First-principles data

Crystal	Space group	Method	Result	expt.
CdZnSe2	P3m1	PBEsol	min. optical phonon freq. at Γ (imag. as negative) 39.12 1/cm; αV/3 (300 K) 5.441 ppm/K; linear thermal expansion coefficient perpendicular to the c axis at room temperature 6.177 ppm/K; c-axis coefficient of thermal expansion (CTE) at room temperature 3.969 ppm/K; average Grüneisen parameter at room temperature 0.585; heat capacity at constant pressure (300 K) 95.84 J/(mol K)	-
MgCdS₂	No. 160	PET-OMAD-S (machine-learned potential)	min. optical phonon freq. at Γ (imag. as negative) 57.52 1/cm; αV/3 (300 K) 5.055 ppm/K; average Grüneisen parameter at room temperature 0.553; heat capacity at constant pressure (300 K) 90.68 J/(mol K); S_298.15 124.52 J/(mol K)	-
arsenopyrite FeAsS	-	PET-OMAD-S (machine-learned potential)	min. optical phonon freq. at Γ (imag. as negative) 139.7 1/cm; αV/3 (300 K) 7.433 ppm/K; average Grüneisen parameter at room temperature 1.302; heat capacity at constant pressure (300 K) 64.44 J/(mol K); S_298.15 63.30 J/(mol K)	linear thermal expansion coefficient = 10.3 10⁻⁶/K (300 to 673 K, in situ synchrotron X-ray diffraction), heat capacity = 70.17 J/(mol K) (arsenopyrite, 273 to 373 K, mean over 0-100 C), standard entropy = 68.49 J/(mol K) (298.15 K, integrated low-temperature calorimetric heat capacity)
AlB2-type HfB₂	-	PET-OMAD-S (machine-learned potential)	min. optical phonon freq. at Γ (imag. as negative) 417.0 1/cm; αV/3 (300 K) 5.080 ppm/K; linear thermal expansion coefficient perpendicular to the c axis at room temperature 2.962 ppm/K; c-axis coefficient of thermal expansion (CTE) at room temperature 9.316 ppm/K; average Grüneisen parameter at room temperature 1.200; heat capacity at constant pressure (300 K) 50.58 J/(mol K)	linear thermal expansion coefficient = 5.73 10⁻⁶/K (293 to 1373 K), linear thermal expansion coefficient = 6.39 10⁻⁶/K (polycrystal, in the basal plane, 298 to 1023 K, high-temperature X-ray diffraction), linear thermal expansion coefficient = 6.81 10⁻⁶/K (along c, 300 to 1000 K, X-ray diffraction), heat capacity = 11.89 cal/(mol K) (293 K)